DFT results

Task: estimate the DFT (r2SCAN) result for CdGeO3 ilmenite [R-3] (at 600 K).
Answer: ω at 50% κph accumulation (100 nm grains) 78 cm-1 and ω at 90% κph accumulation (100 nm grains) 266 cm-1

Q: What does DFT (r2SCAN) give for CaAg2Au4Ga [R-3m]?
A: The unscreened Drude ħω_p is 5.83 eV, the lowest bare plasma energy over all polarisations is 4.76 eV, the ħω of the lowest plasmon is 11.30 eV, the plasmonic quality factor −ε1/ε2 at 633 nm is 0.87, the total solar absorptance of an opaque surface is 26 % and the light transmittance τv of a 10 nm layer is 23 %.

Q: What does DFT (r2SCAN) give for Rh6Pt [C2/m]?
A: The hyperbolic window width is 0.00 eV and the mean imaginary part of the interband dielectric function from 800 to 2500 nm is 62.

Task: estimate the r2SCAN+rVV10 result for Ba8IrCu2 [C2/m].
Answer: average partial charge on barium by Bader partitioning 0.58 e, average partial charge on iridium by Bader partitioning -2.09 e and average partial charge on copper by Bader partitioning -1.26 e

Task: estimate the DFT (r2SCAN) result for Zr2Pt9Ag [P4/mmm].
Answer: CIE L* 84, colour parameter a* -5, b* (CIELAB color) 2 and chroma in the CIE L*a*b* colour space 5

Q: What does r2SCAN+U give for Ba4CaMo3O12 [Immm]?
A: The E_above_hull is 18 meV per atom and the crystallographic density Dx is 6.26 g cm⁻³.

Task: estimate the r2SCAN+D3(BJ) result for Sr2PtH4 [I4/mmm].
Answer: static k value 14

Q: What does rVV10 give for 2H-SnS2 (remark: without LO-TO splitting)?
A: The highest-frequency Γ mode without LO–TO splitting is 313 cm-1.
Measurements on it find a highest zone-centre phonon of 339 cm⁻¹ (single crystal, room-temperature far-infrared reflectivity).

Q: What does DFT (r2SCAN) give for AgPdP2O7 [C2]?
A: The net magnetic moment μ is 0.0 Bohr magnetons per atom.

Task: estimate the DFT (r2SCAN) result for Ba3Mg7Ge4 [C2/m] (remark: metallic, and in good metals electrons carry most of the heat).
Answer: Pugh's ductility index (B/G) 1.41, longitudinal elastic wave velocity (vl) 4.41 km/s, shear wave velocity 2.66 km/s, average speed of sound 2.94 km/s, Debye temperature TD 295 K and minimum lattice thermal conductivity 0.62 W/m-K

Q: What does DFT (r2SCAN) give for BaCu2Sn2 [I4/mmm]?
A: The Ba-5d N(EF) per eV per Ba atom is 0.45, the Cu-3d N(EF) per eV per Cu atom is 0.11, the Sn-5s N(EF) per eV per Sn atom is 0.042 and the Sn-5p N(EF) per eV per Sn atom is 0.48.

Q: What does DFT (r2SCAN) give for CuAu8Ge2 [C2/m]?
A: The average Bader volume of Cu is 11.7 Å³, the average Bader volume of Au is 18.9 Å³ and the average Bader volume of Ge is 14.7 Å³.

Q: What does DFT (r2SCAN) give for K2BaSrI6 [R3] (-1% biaxial strain in the (0001) plane)?
A: The lowest optical phonon frequency at Γ (imaginary shown as negative) is 26.52 cm-1, the one-third of the trace of the high-frequency dielectric tensor is 2.913, the long-wavelength index of refraction (isotropic average) is 1.707 and the linear birefringence (e-ray index minus o-ray index) is 0.003.

Task: estimate the r2SCANh result for CuInSeS [I212121].
Answer: theoretical smallest direct gap 0.90 eV, crystallographic density Dx 5.27 g cm⁻³ and decomposition energy ΔEd (compound minus competing phases) 5 meV per atom
Experiment gives CuInSeS (I-42d) a band gap of 1.25 eV (powder, diffuse reflectance).

Task: estimate the DFT (r2SCAN) result for Bi2TiO5 [Cmc21].
Answer: lowest optical phonon frequency at Γ (imaginary shown as negative) 59.03 cm-1

Q: What does DFT (r2SCAN) give for ThP2O7 [Pa-3] (remark: has imaginary modes)?
A: The lowest phonon frequency ω_min (imaginary shown as negative) is -80 cm-1, the largest phonon frequency in the Brillouin zone is 1242 cm-1 and the highest Γ-point LO phonon wavenumber is 1237 cm-1.

Q: What does DFT (r2SCAN) give for AgHgF4 [I4/mcm]?
A: The electric field gradient Vzz at Ag is -10.6 ×10²¹ V/m², the electric field gradient Vzz at F is 8.13 ×10²¹ V/m² and the (Vxx − Vyy)/Vzz at the F site is 0.95.

Q: What does DFT (r2SCAN) give for La6Ru2Ag [C2/m]?
A: The V/N is 28 Å³ per atom.

Task: estimate the DFT (r2SCAN) result for SrMgPt2Zn [I-4m2].
Answer: electric field gradient Vzz at Sr 5.83 ×10²¹ V/m², (Vxx − Vyy)/Vzz at the Sr site 0.00, magnitude of e²qQ/h at the Sr site 43.0 MHz, position of the highest-frequency peak in the strontium NQR spectrum 7.16 MHz, electric field gradient Vzz at Mg 0.32 ×10²¹ V/m² and (Vxx − Vyy)/Vzz at the Mg site 0.00

Q: What does r2SCAN with HSE06 band edges give for interstitial P in HfSiO4 [I41/amd] (remark: further charges may be stable)?
A: The zero-phonon line for hole capture in charge state -1 is 3.96 eV, the reorganisation energy λ for hole capture by a centre of charge -1 is 1.24 eV, the mean phonon energy ħω for hole capture at q = -1 is 63 meV, the lower bound on the HR factor for hole capture at charge -1 is 19.7, the classical activation energy for non-radiative capture of a hole by the defect with charge -1 is 1.48 eV and the vertical emission energy for radiative hole capture by the -1 state is 2.72 eV.

Task: estimate the PET-OMAD-S (machine-learned potential) result for In3Ga5As8 [R3m].
Answer: V/N 25 Å³ per atom

Task: estimate the PET-MAD-S 1.6 (machine-learned potential) result for Sc4SbTe4 [C2/m] (-3% [001] uniaxial strain, lateral dimensions fixed).
Answer: total energy per atom referenced to zero strain 6.710 meV per atom and stress along the uniaxial loading direction (positive for tension) -2.608 GPa

Q: What does DFT (r2SCAN) give for Li3DyEr2S6 [C2/m]?
A: The V/N is 20 Å³ per atom.

Q: What does DFT (r2SCAN) give for K2Pd(OH)6 [R-3]?
A: The elastic stiffness constant C15 is -2.0 GPa.